tetragonal F6 Hg2 Mg1 (space group P42/mnm, no. 136); DFT-HSE06; computed band gap: 3.58 eV
rhombohedral B2 Cr1 (space group R-3m, no. 166), +2.4% biaxial (10-10) strain at constant perpendicular cell length; optB88-vdW; computed band gap: 0.00 eV [measured: unstrained B2 Cr1 (P6/mmm): band gap 0 eV (a metal, no gap)]
triclinic C12H8Br2N4Ni (space group P-1, no. 2); DFT-HSE06; computed band gap: 2.88 eV
trigonal Cs1 F6 Li1 Sn1 (space group P312, no. 149); DFT-PBEsol; computed band gap: 5.51 eV
monoclinic Bi4 O14 Ta3 (space group C2/c, no. 15); DFT-HSE06; computed band gap: 0.00 eV
monoclinic Au1 Ba2 N1 Zn1 (space group P21/m, no. 11); r²SCAN+rVV10; computed band gap: 0.00 eV
Mg3BN3 (space group P4/mmm), +1.5% biaxial strain in the (001) plane; DFT-HSE06; computed band gap: 1.20 eV
tetragonal Br7 Cs2 Rb1 Sn2 (space group I4/mmm, no. 139); DFT-HSE06; computed band gap: 1.34 eV
orthorhombic Ba3 Ca4 Sn4 (space group Immm, no. 71); DFT-HSE06; computed band gap: 0.38 eV
Bi4Te3S3 (space group R3m); DFT-HSE06 (remark: without spin-orbit coupling); computed band gap: 0.75 eV [measured: Bi2Te1.5S1.5 (alloy, R-3m): band gap 0.2 eV (ARPES at 10-80 K)]
rhombohedral Na2 Sb1 Sc1 Se4 (space group R-3m, no. 166); DD-RSH-CAM with spin-orbit coupling; computed band gap: 1.53 eV
orthorhombic O15 Pb5 Ti4 Zr1 (space group Cmm2, no. 35); DFT-HSE06; computed band gap: 3.15 eV